DFT-r2SCAN predicts that Au6Cu3Mg (space group P4/mmm, No. 123) has a bulk elastic modulus of 143 GPa.
DFT-r2SCAN gives AcLaO2Te (space group Cmcm, No. 63) an electron effective mass m* of 0.64 mₑ.
DFT-r2SCAN gives Mo3N4Ti (space group Pm-3m, No. 221) (in the unit cell of Hf3TiN4) a calculated band-gap energy of 0.00 eV.
When SZn (P63mc) at ambient pressure is measured, the volume is 19.81 Å³/atom (diffraction). DFT-PBEsol predicts that wurtzite SZn (space group P6_3mc, No. 186) (under 10 GPa) has an atomic volume of 17.4 A^3/atom.